DFT results

ZnAlSbTe [R3m]
functional: HSE06+D3
atomic volume: 27.8 A^3/atom

C₂₀H₁₀F₁₀ [P1̄]
functional: r²SCAN+rVV10
atomic volume: 10.1 A^3/atom
measured: volume 11.21 Å³/atom (293 K, diffraction)

thallium zinc iodide (TlZnI₃) [P1]
functional: r²SCAN+rVV10
atomic volume: 39.4 A^3/atom

sodium tin telluride (Na₂Sn₃Te₆) [C2/m]
functional: r²SCAN+rVV10
atomic volume: 32.0 A^3/atom

NaCu2AsS4 [I-42m]
functional: r2SCAN
atomic volume: 20.0 A^3/atom

Co-Ni-Ir compound CoNiIr₂ [Cm]
functional: r2SCAN
atomic volume: 12.6 A^3/atom

Ir₃Te₄Se₂ [C2/m]
functional: r2SCAN
atomic volume: 22.7 A^3/atom

K2U2VSe6 [C2/m]
functional: r²SCAN+rVV10
atomic volume: 29.5 A^3/atom

stage-1 RbC₈
functional: HSE06
atomic volume: 13.3 A^3/atom

FeSb₂O₆ [P4₂/mnm]
functional: r2SCAN
atomic volume: 11.5 A^3/atom

Sr3LaAl8 [P3m1]
functional: r2SCAN
atomic volume: 23.3 A^3/atom

barium mercury sulfide (BaHgS₂) [Pmc2₁]
functional: PBE
atomic volume: 28.9 A^3/atom
measured: volume 27.86 Å³/atom (296 K, diffraction)

Sr4CoHfO8 [Cmmm]
functional: r²SCAN+U
atomic volume: 13.7 A^3/atom

rubidium thallium tin bromide (RbTlSn₂Br₆) [C2/c]
functional: r²SCAN+rVV10
atomic volume: 36.3 A^3/atom

Zr-Pt-Bi compound Zr₂Pt₉Bi [P4/mmm]
functional: r2SCAN
atomic volume: 16.8 A^3/atom

GeO₂N [P2/m]
functional: r²SCAN+rVV10
atomic volume: 12.9 A^3/atom

Hf4MnFe3 [P4/mmm]
functional: PET-OMat-S (machine-learned potential)
atomic volume: 15.4 A^3/atom

21R-SiC [R3m], at 2 GPa
functional: PBEsol
atomic volume: 10.3 A^3/atom
measured: SiC (P3m1) at ambient pressure: volume 10.35 Å³/atom (diffraction)

C6H16AuBF4N4 [C2/c]
functional: r²SCAN+rVV10
atomic volume: 8.7 A^3/atom
measured: volume 9.34 Å³/atom (90 K, diffraction)

Ga₅In₃P₂As₆ [R3m], at 1 gigapascals
functional: r2SCAN
atomic volume: 23.9 A^3/atom

calcium iron ruthenium oxide (CaFeRuO₄) [P2₁/c]
functional: r²SCAN+U
atomic volume: 10.8 A^3/atom

tantalum boride (Ta₃B₄) [Immm]
functional: PBEsol
atomic volume: 10.2 A^3/atom
measured: volume 10.30 Å³/atom (diffraction)

LaNiGa3 [I4mm]
functional: optB88-vdW
atomic volume: 19.3 A^3/atom

C20H10La2O18 [P-1]
functional: r²SCAN+rVV10
atomic volume: 10.8 A^3/atom